crystal & symmetry & system & method & remark & result & experiment \\
\hline
LiCa₂Mg & Fm3̄m & - & DFT (r2SCAN) & - & atomic volume 31.9 Å3/atom & - \\
Mg₄Ir₁₀CoNiB₄ & P4/m & - & DFT (PBEsol) & - & E_f -0.36 eV atom⁻¹ & - \\
La₂SeS₂ & Pnma & - & DFT (r2SCAN) & - & ρ_calc 5.33 g/cc; E_hull (compound itself excluded from the hull) -9 meV atom⁻¹; atomization energy per atom 5.73 eV atom⁻¹ & - \\
Mg₆AuGa₂ & P6̄2c & - & DFT (r2SCAN) & - & atomic volume 19.5 Å3/atom & - \\
MoPN & P63mc & temperature: 300 & Boltzmann equation in r2SCAN & - & isotropic average of the lattice thermal conductivity at room temperature at the r2SCAN level 75.5 W/(m K); κ_lat along the lowest-conductivity axis (T = 300 K, BTE, r²SCAN) 68.90 W/(m K); max/min LTC anisotropy at room temperature (DFT-r2SCAN + BTE) 1.29; mean relative phonon linewidth at room temperature (BTE, r2SCAN) 0.2 %; r2SCAN BTE coherent share of κ_lat at room temperature 0.0 % & - \\
LuMgPd₂ & P6₃/mmc & - & DFT (r2SCAN) & - & net magnetization 0.00 μ_B/atom & - \\
Mn4O7 & R-3 & - & r2SCAN+U & - & E_f -1.89 eV atom⁻¹ & - \\
CsCl-type TiRu & - & - & r2SCAN+rVV10 & doubtful: it includes the strain energy of another functional's geometry & E_f -0.84 eV atom⁻¹ & formation enthalpy -154 kJ/mol (by calorimetry) \\
Ca₂AsCl & R3̄m & - & DFT (PBEsol) & - & atomic volume 25.8 Å3/atom & - \\
NiFe2F6 & C2/m & double counting: following, kelvin: 600 & PBEsol+DMFT at 600 K, paramagnetic & - & energy gap from paramagnetic DMFT 5.3 eV; maximum single-axis long-lived local moment of the paramagnetic phase from DMFT 3.9 μ_B; largest single-axis instantaneous local moment from dynamical mean-field theory 3.93 μ_B & - \\
Ti3InN4 & Pm-3m & - & DFT-LDA & - & transverse elastic wave velocity in the polycrystal 4.942 km/s; Debye temperature from elastic wave velocities 760.3 K & - \\
WCl₃ & P6₃/mcm & - & r2SCAN+U+rVV10 & - & site magnetic moment (max.) 1.83 μ_B; magnetization 0.00 T & - \\
HBO2 & P21 & gap: G0W0, wavelength: 157, thickness: 500 & an independent-particle absorption spectrum (r2SCAN+rVV10, shifted to G0W0's gap) & - & calculated blueshift of the optical absorption onset from the electronic band gap 0.34 eV; optical constant n at 157 nm 1.70; birefringence at a wavelength of 157 nm 0.088 & HBO2 (I, cubic, P-43n): refractive index 1.619 \\
Gd6SiS7 & R3 & - & DFT (r2SCAN) & - & calculated energy gap 0.86 eV & - \\
SrBi₂O₄ & C2/m & - & r2SCAN+rVV10 & - & atomic volume 17.8 Å3/atom & - \\
KLi₂SrH₆ & Fm3̄m & - & DFT (r2SCAN) & - & ρ_calc 2.12 g/cc; atomization energy per atom 2.24 eV atom⁻¹; DOS at EF 0.243 per eV per atom & - \\
C2Cl6 & C2/m & - & r2SCAN+rVV10 & - & crystal lattice energy 75.9 kJ mol⁻¹ & - \\
CoCr₂O₄ spinel & - & u: 7.8, double counting: following, kelvin: 600 & PBEsol+DMFT at 600 K with U = 7.8 eV & - & percentage of magnetic-ion-derived states at the poorer edge of the DMFT gap Eg, reported as 0 if Eg is zero or set by a wide band 55 % & - \\
BaPtSi₃ & I4mm & (100)-oriented surface & DFT (PBE) & - & WF 3.57 eV & - \\
KTaO₃ & Pm3̄m & - & DFT (PBEsol) & doubtful & directionally averaged hole effective mass (harmonic mean) 1.450 m_0 & - \\
wurtzite AlN & P6₃mc & uniaxial [112̄0] strain of +1.5% & PBEsol on HSE06 bands+SOC & - & electron mobility (directional average, 300 K) 777.8 cm2/V·s; electron mobility along the stress direction at room temperature 924.0 cm2/V·s; μn (⊥ stress, avg., 300 K) 704.8 cm2/V·s; μh (300 K, directional average) 72.84 cm2/V·s; 300 K mobility of holes in the loading direction 31.93 cm2/V·s; average μh normal to the stress axis at room temperature 93.30 cm2/V·s & unstrained AlN (P63mc): electron mobility 426 cm²/(V s); unstrained AlN (wurtzite, P63mc): hole mobility 14 cm²/(V s) (highest value) \\
Ti₄Fe₃Re & Im3̄m & - & DFT (PBEsol) & - & bulk modulus B0 216 GPa & - \\
HfTiN & Pmn2₁ & (100)-oriented surface, 4.7 Å thick film & BLYP & - & WF 2.65 eV & - \\
BiSbSe3 & - & Ti substituting for Bi in a sheet, 1 in 4 & LAK & doubtful & ionization potential 4.64 eV & - \\
NaDyPb2 & I4/mmm & - & DFT (r2SCAN) & 4f levels left out & calculated energy gap 0.00 eV & - \\
beta-brass (CuZn) & - & +2% isotropic strain within the (111) plane & DFT (PBEsol) & - & electronic density of states near the Fermi level (within about 0.2 eV) 0.248 states/eV per atom; mean carrier speed at the Fermi energy 12.89 10⁵ m/s; directionally averaged bare plasma frequency 9.681 eV; intraband plasma energy for polarisation parallel to the basal plane 9.659 eV; free-carrier plasma energy in the c direction 9.724 eV; direction-averaged resistivity scaling figure of merit (ρ0λ) 7.111 10⁻¹⁶ Ω m² & - \\
Mn₂RhAu₂ & I4/mmm & - & DFT (r2SCAN) & - & ρ_calc 12.80 g/cc; atomization energy per atom 4.10 eV atom⁻¹; DOS at EF 0.30 per eV per atom & - \\
BaMgTe₂ & P2₁/c & - & r2SCAN+rVV10 & - & calculated lowest direct bandgap 2.54 eV & - \\
TaVS₅ & Pmm2 & freestanding sheet, 1 monolayer & PBE+D3(BJ) & - & energy of cleavage 0.28 J/m² & - \\
Ra₃Ga₂Se₆ & C2/c & - & r2SCAN+rVV10 & - & calculated Kane parameter Ep for the transition across the lowest direct bandgap 1.94 eV & - \\
PbNbSe2 & P-6m2 & - & PBEsol with the coupling to phonons & - & Sommerfeld coefficient 7.78 mJ/(mol K²) & - \\
K₄MnOF₄ & R3m & - & DFT (r2SCAN) & - & calculated energy gap 1.40 eV & - \\